Calculated properties

rhombohedral InSb2Te4 in #166, pH: 7 / a Pourbaix diagram (r²SCAN+rVV10, with tabulated energies of ions and oxides) / driving force to decompose in water at pH 7 and 1.23 V 3.90 eV per atom / share of its atoms other than O and H that dissolve or leave as gas at pH 7 and 1.23 V 79 % / volume of the solids with oxygen that it turns into at pH 7 and 1.23 V, over its own 0.2
hexagonal WB4 in #194, pH: 7 / a Pourbaix diagram (r²SCAN, with tabulated energies of ions and oxides) / driving force to decompose in water at pH 7 and 1.23 V 6.77 eV per atom / share of its atoms other than O and H that dissolve or leave as gas at pH 7 and 1.23 V 100 % / volume of the solids with oxygen that it turns into at pH 7 and 1.23 V, over its own 0.0
monoclinic CaMn4O8 in #14, pH: 7 / a Pourbaix diagram (r²SCAN, with tabulated energies of ions and oxides) / driving force to decompose in water at pH 7 and 1.23 V 0.07 eV per atom / share of its atoms other than O and H that dissolve or leave as gas at pH 7 and 1.23 V 20 % / volume of the solids with oxygen that it turns into at pH 7 and 1.23 V, over its own 0.8